[PBE+D3(BJ)] Sb2 Se3 in Pnma, orthorhombic, freestanding sheet, 3 layers: cleavage energy = 0.56 J/m²
[HSE06] Ba2 O6 Pt1 Ti1 in Fm-3m, cubic: computed direct band gap = 2.54 eV, D_calc = 8.03 g/cm³
[r²SCAN, of the electrons alone, at long wavelengths] Li1 Nb1 O6 W1 in R3, rhombohedral: index of refraction (n) = 2.280, birefringence δ = 0.074
[LDA against the same mixture] Bi1 Ca2 F7 in Imm2, orthorhombic, compare: mixture: LDA energy relative to the mixture of competing phases = 53 meV per atom
[HSE06] alpha-PbO2-type MnF2: band gap narrowing due to parallel spin alignment (HSE06) = 0.90 eV, HSE06 energy gap of the FM spin configuration = 3.96 eV
[GGA-PBEsol] Ag2 Cu1 Ti1 in P3m1, trigonal: D_calc = 8.834 g/cm³, nearest-neighbor distance averaged over all atoms = 2.706 angstrom, a-axis length = 2.790 angstrom, c-axis length = 9.120 angstrom, average Ti-site bond length (12 nearest neighbors) = 2.782 angstrom
[HSE06] Li2GeTe3 in Imm2: computed band-gap energy = 0.61 eV
[r²SCAN+rVV10] B20 RuGe in P213, cubic: enthalpy of formation = -0.28 eV per atom
[GGA-PBEsol] delta′-NbN in P63/mmc, -1.2% biaxial strain in the (0001) plane: mean atomic volume = 10.3 Å³/atom; vs measured: unstrained NbN (P63/mmc): volume = 10.55 Å³/atom (diffraction)
[rev-vdW-DF2] Co1 Te2, freestanding sheet, two layers, turned 180°, Te over Co: near-Fermi-level density of states (DOS, window half-width ≈ 0.2 eV) = 0.590 states/eV per atom
[HSE06] Ba1 Ga2 Se6 Sn1 in P1, triclinic: Eg (HSE06) = 2.52 eV; vs measured: Ba1 Ga2 Se6 Sn1 (trigonal, R3): band gap = 1.95 eV
[r²SCAN+U] rutile FeF2: maximum atomic magnetic moment μ_max = 3.45 μ_B, μ_0M_s = 0.00 T, energy change from FM to the most stable non-FM ordering = -19.3 meV per magnetic atom; vs measured: ordered moment = 4 μB (for Fe, 23 K); FeF2 (amorphous): saturation moment per atom = 1.3 μB (film, approximate; saturated at high field, below 21 K, magnetization)